Simulation summary

1. delta-niobium(III) nitride: r2SCAN net magnetic moment μ 0.00 μB/atom
2. La₄AsP₂ (space group Cmc2₁): r2SCAN net magnetic moment μ 0.10 μB/atom
3. Li₆Ni₅Al₈O₂₀ (space group Cm): r2SCAN+U net magnetic moment μ 0.00 μB/atom
4. V₆ReSi (space group Pm3̄): r2SCAN net magnetic moment μ 0.00 μB/atom
5. InI (space group Cmcm): r2SCAN+rVV10 net magnetic moment μ 0.00 μB/atom
6. CeFe2Rh13 (space group R-3m): r2SCAN net magnetic moment μ 0.00 μB/atom
7. Yb7As3 (space group P63mc): r2SCAN net magnetic moment μ 0.26 μB/atom
8. EuMg₂H₆ (space group P4/mmm): r2SCAN (remark: the magnetic order is undecided) net magnetic moment μ 0.78 μB/atom
9. GdRuSi (space group P4/nmm): r2SCAN net magnetic moment μ 2.57 μB/atom [expt.: saturation moment per atom = 2.133 μB (magnetization)]
10. NaTh2N3 (space group Immm): PBEsol net magnetic moment μ 0.00 μB/atom
11. Cu₂BeZn (space group P4/mmm): PBE net magnetic moment μ 0.00 μB/atom
12. GaO (space group P21/m): r2SCAN net magnetic moment μ 0.00 μB/atom
13. CoFeO₂(OH)₂ (space group Pm): r2SCAN net magnetic moment μ 0.00 μB/atom
14. Cs₂CrI₄ (space group P4/mmm): r2SCAN+rVV10 net magnetic moment μ 0.00 μB/atom
15. Ba2LaGaS5 (space group Ima2): r2SCAN+rVV10 net magnetic moment μ 0.00 μB/atom
16. CaMo₆S₈ (space group R3̄): r2SCAN net magnetic moment μ 0.00 μB/atom